{"formula": "monoclinic GaSr2Ge3", "sg": "Cm", "xc": "r²SCAN", "ΔE_hull [meV atom⁻¹]": 23, "atomisation energy per atom [eV/atom]": 3.59, "density of states at the Fermi level [per eV per atom]": 0.33, "bare electronic specific heat coefficient γ [mJ/(mol K²)]": 4.62, "mass per unit volume [g/cm³]": 5.07}
{"formula": "hexagonal Al3Cu2FeTi3", "sg": "P-62m", "xc": "r²SCAN", "ΔE_hull [meV atom⁻¹]": 104, "atomisation energy per atom [eV/atom]": 4.43, "density of states at the Fermi level [per eV per atom]": 0.53, "bare electronic specific heat coefficient γ [mJ/(mol K²)]": 11.34, "mass per unit volume [g/cm³]": 5.22}
{"formula": "cubic RhFeTiGe", "sg": "F-43m", "xc": "PBEsol+DMFT", "Sommerfeld coefficient γ [mJ/(mol K²)]": 26.168}
{"formula": "tetragonal AgNi3La2Si4", "sg": "P-4m2", "xc": "r²SCAN", "ΔE_hull [meV atom⁻¹]": 49, "atomisation energy per atom [eV/atom]": 5.01, "density of states at the Fermi level [per eV per atom]": 0.46, "bare electronic specific heat coefficient γ [mJ/(mol K²)]": 10.7, "mass per unit volume [g/cm³]": 6.62}
{"formula": "SnGe6Te8", "sg": "R-3", "xc": "r2SCAN+rVV10", "ΔE_hull [meV atom⁻¹]": 87, "atomisation energy per atom [eV/atom]": 3.20, "density of states at the Fermi level [per eV per atom]": 0.08, "bare electronic specific heat coefficient γ [mJ/(mol K²)]": 2.7, "mass per unit volume [g/cm³]": 5.64, "formation energy with SOC [eV/atom]": -0.007}
{"formula": "cubic Sc4P3S", "sg": "Pm-3m", "xc": "PET-OMAD-S (machine-learned potential)", "coefficient of linear expansion at 300 K averaged over the three principal axes [ppm/K]": 10.38, "Grüneisen constant γ at 300 K": 1.567, "constant-pressure heat capacity at 300 K [J/(mol K)]": 178.72, "standard entropy at 298.15 K [J/(mol K)]": 184.64}
{"formula": "tetragonal In3AgSc12", "sg": "P4/mmm", "xc": "r²SCAN", "ΔE_hull [meV atom⁻¹]": 46, "atomisation energy per atom [eV/atom]": 3.93, "density of states at the Fermi level [per eV per atom]": 0.80, "bare electronic specific heat coefficient γ [mJ/(mol K²)]": 30.1, "mass per unit volume [g/cm³]": 4.51}
{"formula": "AuSn2 in which antimony replaces 8 of 16 tin atoms", "xc": "r²SCAN", "remark": "it fails the test of stability", "volumetric change from elements to compound [%]": -1.18, "enthalpy of formation [eV/atom]": -0.1549, "energy with respect to the most stable combination of other phases [eV/atom]": -0.0264}
{"formula": "rhombohedral Au2V3Ti3", "sg": "R32", "xc": "r²SCAN", "atomisation energy per atom [eV/atom]": 4.64, "density of states at the Fermi level [per eV per atom]": 0.48, "bare electronic specific heat coefficient γ [mJ/(mol K²)]": 9.12, "mass per unit volume [g/cm³]": 9.19, "formation energy with SOC [eV/atom]": -0.316}
{"formula": "hexagonal MnZr5As3", "sg": "P63/mcm", "xc": "r²SCAN", "ΔE_hull [meV atom⁻¹]": 212, "atomisation energy per atom [eV/atom]": 5.29, "density of states at the Fermi level [per eV per atom]": 0.71, "bare electronic specific heat coefficient γ [mJ/(mol K²)]": 15.12, "mass per unit volume [g/cm³]": 7.36}
{"formula": "orthorhombic Al3Fe2Sr", "sg": "Cmcm", "xc": "r²SCAN", "ΔE_hull [meV atom⁻¹]": 53, "atomisation energy per atom [eV/atom]": 3.86, "density of states at the Fermi level [per eV per atom]": 0.59, "bare electronic specific heat coefficient γ [mJ/(mol K²)]": 8.34, "mass per unit volume [g/cm³]": 4.16}
{"formula": "tetragonal BiSn3Ni12", "sg": "P4/mmm", "xc": "r²SCAN", "ΔE_hull [meV atom⁻¹]": 57, "atomisation energy per atom [eV/atom]": 4.29, "density of states at the Fermi level [per eV per atom]": 0.27, "bare electronic specific heat coefficient γ [mJ/(mol K²)]": 10.2, "mass per unit volume [g/cm³]": 10.3, "formation energy with SOC [eV/atom]": -0.031}
{"formula": "cubic AlCuPtZr", "sg": "F-43m", "xc": "r²SCAN", "ΔE_hull [meV atom⁻¹]": 53, "atomisation energy per atom [eV/atom]": 5.52, "density of states at the Fermi level [per eV per atom]": 0.33, "bare electronic specific heat coefficient γ [mJ/(mol K²)]": 3.08, "mass per unit volume [g/cm³]": 9.84, "formation energy with SOC [eV/atom]": -0.796}
{"formula": "orthorhombic InAu5Ba12", "sg": "Immm", "xc": "r²SCAN", "ΔE_hull [meV atom⁻¹]": 24, "atomisation energy per atom [eV/atom]": 2.96, "density of states at the Fermi level [per eV per atom]": 0.72, "bare electronic specific heat coefficient γ [mJ/(mol K²)]": 30.4, "mass per unit volume [g/cm³]": 6.05, "formation energy with SOC [eV/atom]": -0.519}
{"formula": "monoclinic Ta2Sr2O7", "sg": "C2/m", "xc": "r²SCAN", "molar heat capacity at constant volume at 50 K [J/(mol K)]": 50, "molar heat capacity at constant volume at 100 K [J/(mol K)]": 111, "molar heat capacity at constant volume at 200 K [J/(mol K)]": 179, "molar heat capacity at constant volume at 298 K [J/(mol K)]": 214, "molar heat capacity at constant volume at 600 K [J/(mol K)]": 254, "molar heat capacity at constant volume at 1000 K [J/(mol K)]": 266}
{"formula": "rhombohedral Ga2Y2Te", "sg": "R-3m", "xc": "r²SCAN", "ΔE_hull [meV atom⁻¹]": 0.0, "atomisation energy per atom [eV/atom]": 4.40, "density of states at the Fermi level [per eV per atom]": 0.16, "bare electronic specific heat coefficient γ [mJ/(mol K²)]": 1.90, "mass per unit volume [g/cm³]": 6.07, "formation energy with SOC [eV/atom]": -1.159}
{"formula": "rhombohedral CdSe", "sg": "R3m", "measured": "CdSe (P63mc): volume 28.05 Å³/atom (diffraction), bulk modulus 53 GPa, heat capacity 49.8 J/(mol K) (300 K); CdSe (wurtzite, P63mc): density 5.6738 g/cm³ (298 K, X-ray density)", "xc": "r2SCAN+rVV10", "equilibrium volume at 300 K [Å3/atom]": 28.49, "crystal density (300 K) [g/cm³]": 5.58, "static-lattice bulk modulus [GPa]": 54, "bulk modulus B at 0 K [GPa]": 53, "bulk modulus B at 300 K [GPa]": 53, "constant-pressure heat capacity at 300 K [J/(mol K)]": 48.2}
{"formula": "skutterudite Os4PrAs12", "measured": "Sommerfeld coefficient 1003 mJ/(mol K²) (filled skutterudite, approximate, heavy fermion, specific heat)", "xc": "r²SCAN", "remark": "4f levels left out", "ΔE_hull [meV atom⁻¹]": 0.0, "density of states at the Fermi level [per eV per atom]": 0.50, "bare electronic specific heat coefficient γ [mJ/(mol K²)]": 20.1, "mass per unit volume [g/cm³]": 9.50, "formation energy with SOC [eV/atom]": -0.409}
{"formula": "orthorhombic HfSi", "sg": "Cmcm", "xc": "GGA-PBEsol", "softest optical mode frequency at q = 0 (negative if unstable) [cm^-1]": 118.4, "coefficient of linear expansion at 300 K averaged over the three principal axes [ppm/K]": 7.276, "Grüneisen constant γ at 300 K": 1.600, "constant-pressure heat capacity at 300 K [J/(mol K)]": 44.82, "standard entropy at 298.15 K [J/(mol K)]": 54.28}
{"formula": "SrFe2PAs", "sg": "I4mm", "xc": "PET-OMAD-S (machine-learned potential)", "softest optical mode frequency at q = 0 (negative if unstable) [cm^-1]": 123.5, "coefficient of linear expansion at 300 K averaged over the three principal axes [ppm/K]": 12.48, "Grüneisen constant γ at 300 K": 1.178, "constant-pressure heat capacity at 300 K [J/(mol K)]": 113.05, "standard entropy at 298.15 K [J/(mol K)]": 141.55}
{"formula": "MnRhTiSe4", "sg": "Cm", "xc": "r²SCAN", "S_vib(50 K) [J/(mol K)]": 25.9, "S_vib(100 K) [J/(mol K)]": 85.4, "S_vib(200 K) [J/(mol K)]": 181.3, "S_vib(298 K) [J/(mol K)]": 245.7, "S_vib(600 K) [J/(mol K)]": 364.0, "S_vib(1000 K) [J/(mol K)]": 452.2}
{"formula": "3R-RhAgO2", "xc": "r²SCAN", "S_vib(50 K) [J/(mol K)]": 8.8, "S_vib(100 K) [J/(mol K)]": 26.0, "S_vib(200 K) [J/(mol K)]": 58.0, "S_vib(298 K) [J/(mol K)]": 85.6, "S_vib(600 K) [J/(mol K)]": 145.6, "S_vib(1000 K) [J/(mol K)]": 194.4}
{"formula": "trigonal HfTlSe2", "sg": "P-3m1", "xc": "a learned potential, harmonic, at constant volume, without any electrons' part, on a structure that the potential relaxed and DFT didn't", "harmonic heat capacity at 298 K by a learned potential [J/(mol K)]": 96.4}
{"formula": "Ru2Ni3Al3Si2", "sg": "Amm2", "case": "+1% biaxial strain in the (001) plane", "xc": "PBEsol+DMFT", "Sommerfeld coefficient γ [mJ/(mol K²)]": 6.76}
{"formula": "Mg14NiBi", "sg": "P-6m2", "xc": "r²SCAN", "ΔE_hull [meV atom⁻¹]": 88, "atomisation energy per atom [eV/atom]": 1.92, "density of states at the Fermi level [per eV per atom]": 0.41, "bare electronic specific heat coefficient γ [mJ/(mol K²)]": 15.4, "mass per unit volume [g/cm³]": 2.92, "formation energy with SOC [eV/atom]": 0.020}
{"formula": "cubic Mo2TaZr", "sg": "Fm-3m", "xc": "PBEsol+DMFT", "Sommerfeld coefficient γ [mJ/(mol K²)]": 12.208}
{"formula": "La3Ga2Al4", "sg": "C2/m", "xc": "r²SCAN", "ΔE_hull [meV atom⁻¹]": 12, "atomisation energy per atom [eV/atom]": 4.17, "density of states at the Fermi level [per eV per atom]": 0.50, "bare electronic specific heat coefficient γ [mJ/(mol K²)]": 10.62, "mass per unit volume [g/cm³]": 4.89}
{"formula": "orthorhombic IrCoCr2", "sg": "Pmm2", "xc": "r²SCAN", "ΔE_hull [meV atom⁻¹]": 139, "atomisation energy per atom [eV/atom]": 4.69, "density of states at the Fermi level [per eV per atom]": 0.67, "bare electronic specific heat coefficient γ [mJ/(mol K²)]": 6.36, "mass per unit volume [g/cm³]": 11.48, "formation energy with SOC [eV/atom]": 0.012}
{"formula": "tetragonal Ru4BaSi4", "sg": "P42/n", "xc": "r²SCAN", "ΔE_hull [meV atom⁻¹]": 96, "atomisation energy per atom [eV/atom]": 5.70, "density of states at the Fermi level [per eV per atom]": 0.47, "bare electronic specific heat coefficient γ [mJ/(mol K²)]": 9.99, "mass per unit volume [g/cm³]": 7.07}
{"formula": "orthorhombic SnMn2Te4", "sg": "Pnma", "xc": "r2SCAN+rVV10", "ΔE_hull [meV atom⁻¹]": 55, "atomisation energy per atom [eV/atom]": 3.28, "density of states at the Fermi level [per eV per atom]": 0.06, "bare electronic specific heat coefficient γ [mJ/(mol K²)]": 0.98, "mass per unit volume [g/cm³]": 5.78, "formation energy with SOC [eV/atom]": -0.357}
{"formula": "Fe4NiIr2", "sg": "C2/c", "xc": "r²SCAN", "ΔE_hull [meV atom⁻¹]": 145, "atomisation energy per atom [eV/atom]": 5.39, "density of states at the Fermi level [per eV per atom]": 0.79, "bare electronic specific heat coefficient γ [mJ/(mol K²)]": 12.95, "mass per unit volume [g/cm³]": 12.56, "formation energy with SOC [eV/atom]": -0.026}
{"formula": "NiCu6Zn", "sg": "P4/mmm", "xc": "r²SCAN", "ΔE_hull [meV atom⁻¹]": 37, "atomisation energy per atom [eV/atom]": 3.71, "density of states at the Fermi level [per eV per atom]": 0.36, "bare electronic specific heat coefficient γ [mJ/(mol K²)]": 6.72, "mass per unit volume [g/cm³]": 9.12}